Calculated properties

* BiCu3O2(SeO3)2Cl francisite: PBE+D3 cell volume per atom 14.9 Å³/atom; vs experimental value: volume 14.73 Å³/atom (diffraction)
* Nb14MoPt [P4/mmm]: r2SCAN free-carrier plasma frequency 6.34 eV, r.m.s. Fermi speed 5.68 ×10⁵ m/s, interconnect figure of merit ρλ 7.44 ×10⁻¹⁶ Ω m², ωp,min 6.25 eV, Drude plasma energy (maximum over directions) 6.38 eV, ρ0λ along the best axis 7.32 ×10⁻¹⁶ Ω m²
* PuBr2 [No. 186]: r2SCAN+rVV10 minimum Pu–Br interatomic distance 2.95 Å
* ZnBeTe2 [No. 115]: HSE06 calculated electronic band gap 2.51 eV
* IrSbTe [No. 198]: r2SCAN with spin–orbit coupling (remark: The undoped crystal's own electrons and holes change the coefficient by 10 μV/K or more up to 10¹⁸ per cm³ at 900 K, and the second set's often at heavier doping and lower temperature too. Those values hang on the gap, and on giving electrons and holes the same relaxation time. r2SCAN usually makes a gap too narrow. HSE06 gives these bands a gap of 1.22 eV) thermoelectric power of the undoped crystal at 600 K 369 μV K⁻¹, thermoelectric power of the undoped crystal at 900 K 200 μV K⁻¹
* HgZnTe2 [Pmn21]: HSE06 with spin–orbit coupling 600 K conductivity-to-relaxation-time ratio (undoped) 0.0029 ×10¹⁸ per Ω m s, 900 K conductivity-to-relaxation-time ratio (undoped) 0.051 ×10¹⁸ per Ω m s
* NiCu5Zn2 [No. 55]: r2SCAN cell volume per atom 11.7 Å³/atom
* Sr3Ni2O6 [No. 139]: r2SCAN net magnetization 0.00 μB/atom
* Zn3MoO6 [No. 146]: r2SCAN shear modulus μ 34 GPa, Young's modulus of elasticity 91 GPa
* PdAuIn4(101) surface [No. 123], 3.7 Å film: HSE06 (remark: doubtful) D(E) averaged from about 0.2 eV below to about 0.2 eV above EF 0.436 states/eV per atom
* Cs2Cr2UO9(NO3)2 [No. 2]: r2SCAN formation energy per atom -1.73 eV/atom
* SrAg2Al3 [No. 191], on the lattice of SrPd2Al3: PET-MAD-S 1.6 (machine-learned potential) min. optical phonon freq. at Γ (imag. as negative) 108.2 cm^-1